DFT results

[r2SCAN] orthorhombic Ir3RhV2 in Cmmm, no. 65: shear modulus G = 160 GPa, Young's modulus E = 410 GPa, Poisson's coefficient ν = 0.28, density ρ = 15.8 g/cc, bulk modulus of elasticity = 308 GPa, universal anisotropy factor AU = 0.40
[r2SCAN] Sc6Co2Ge in Immm: shear modulus G = 43 GPa, Young's modulus E = 111 GPa
[r2SCAN] cubic MoV3 in Fm-3m, no. 225: shear modulus G = 35 GPa, Young's modulus E = 99 GPa
[r2SCAN] tetragonal MoNb2Ta in P4/mmm, no. 123: shear modulus G = 46.3 GPa, Young's modulus E = 129 GPa, Poisson's coefficient ν = 0.39, density ρ = 11.1 g/cc, bulk modulus of elasticity = 204 GPa, universal anisotropy factor AU = 0.92
[r2SCAN] hexagonal Al5Mn2 in P6_3/mmc, no. 194: shear modulus G = 74.3 GPa, Young's modulus E = 180 GPa, Poisson's coefficient ν = 0.21, density ρ = 3.97 g/cc, bulk modulus of elasticity = 103 GPa, universal anisotropy factor AU = 0.07
[r2SCAN] NbNiCuZn in F-43m: shear modulus G = 57.4 GPa, Young's modulus E = 156 GPa, Poisson's coefficient ν = 0.36, density ρ = 8.81 g/cc, bulk modulus of elasticity = 183 GPa, universal anisotropy factor AU = 2.4
[r2SCAN] orthorhombic Co3FeGe in Cmcm, no. 63: shear modulus G = 97 GPa
[r2SCAN] cubic Mn in Im-3m, no. 229: shear modulus G = 54.4 GPa, Young's modulus E = 133 GPa, Poisson's coefficient ν = 0.22, density ρ = 6.10 g/cc, universal anisotropy factor AU = 2.1; vs experiment: density 6.28 g/cm³ (δ); Mn (I-43m): shear modulus 76.4 GPa; Mn (cubic): Young's modulus 198 GPa, Poisson's ratio 0.24
[r2SCAN] cubic Ni6Dy3Si2 in Im-3m, no. 229: shear modulus G = 75 GPa, Young's modulus E = 190 GPa
[r2SCAN] trigonal Cu7Pd2 in P-31m, no. 162: shear modulus G = 54.9 GPa, Young's modulus E = 149 GPa, Poisson's coefficient ν = 0.35, density ρ = 9.82 g/cc, bulk modulus of elasticity = 168 GPa, universal anisotropy factor AU = 1.5
[r2SCAN] NbGaSi in Fdd2: shear modulus G = 109 GPa, Young's modulus E = 266 GPa
[r2SCAN+rVV10] rhombohedral Ir7As5Te3Se8 in R3, no. 146: shear modulus G = 88 GPa, Young's modulus E = 217 GPa
[r2SCAN] orthorhombic Cr3V in Immm, no. 71: shear modulus G = 89.3 GPa, Young's modulus E = 212 GPa, Poisson's coefficient ν = 0.19, density ρ = 6.66 g/cc, bulk modulus of elasticity = 113 GPa, universal anisotropy factor AU = 0.36
[r2SCAN] monoclinic PtCaSr2O6 in P2_1/c, no. 14: shear modulus G = 51.8 GPa, Young's modulus E = 136 GPa, Poisson's coefficient ν = 0.32, density ρ = 6.09 g/cc, bulk modulus of elasticity = 123 GPa, universal anisotropy factor AU = 0.42
[r2SCAN+rVV10] monoclinic Ba7Sb4O in C2/m, no. 12: shear modulus G = 12.1 GPa, Young's modulus E = 31.4 GPa, Poisson's coefficient ν = 0.29, density ρ = 4.83 g/cc, bulk modulus of elasticity = 24.7 GPa, universal anisotropy factor AU = 0.81
[r2SCAN] Y4Pt2Ag in R-3m: shear modulus G = 25.4 GPa, Young's modulus E = 69.5 GPa, Poisson's coefficient ν = 0.37, density ρ = 8.35 g/cc, bulk modulus of elasticity = 85.9 GPa, universal anisotropy factor AU = 0.64
[r2SCAN] AlNb2C MAX phase: shear modulus G = 120 GPa, Young's modulus E = 296 GPa; vs experiment: shear modulus 117 GPa, Young's modulus 286 GPa (polycrystal, ultrasonic speeds of sound)
[r2SCAN] tetragonal Mg12Ba in I4/mmm, no. 139: shear modulus G = 25.1 GPa, Young's modulus E = 60.5 GPa, Poisson's coefficient ν = 0.20, density ρ = 2.15 g/cc, bulk modulus of elasticity = 34.2 GPa, universal anisotropy factor AU = 0.26
[r2SCAN] cubic GaTaCo2 in Fm-3m, no. 225: shear modulus G = 107 GPa, Young's modulus E = 276 GPa
[r2SCAN] tetragonal Ir4ZrSr2Ge3 in P-4m2, no. 115: shear modulus G = 56.3 GPa, Young's modulus E = 147 GPa, Poisson's coefficient ν = 0.31, density ρ = 10.6 g/cc, bulk modulus of elasticity = 129 GPa, universal anisotropy factor AU = 0.17
[r2SCAN] HfZn5 in Cmmm: shear modulus G = 55.0 GPa, Young's modulus E = 141 GPa, Poisson's coefficient ν = 0.28, density ρ = 9.11 g/cc, bulk modulus of elasticity = 106 GPa, universal anisotropy factor AU = 0.45
[r2SCAN+rVV10] triclinic C11H8BrNO3 in P-1, no. 2: shear modulus G = 5.7 GPa, Young's modulus E = 15.2 GPa, Poisson's coefficient ν = 0.33, density ρ = 1.84 g/cc, bulk modulus of elasticity = 13.2 GPa, universal anisotropy factor AU = 5.3
[r2SCAN] hexagonal Al3Pt2NiZr3 in P-62m, no. 189: shear modulus G = 79.3 GPa, Young's modulus E = 204 GPa, Poisson's coefficient ν = 0.29, density ρ = 8.65 g/cc, bulk modulus of elasticity = 161 GPa, universal anisotropy factor AU = 0.45
[r2SCAN+rVV10] orthorhombic NbTi2O in Cmmm, no. 65: shear modulus G = 83 GPa, Young's modulus E = 217 GPa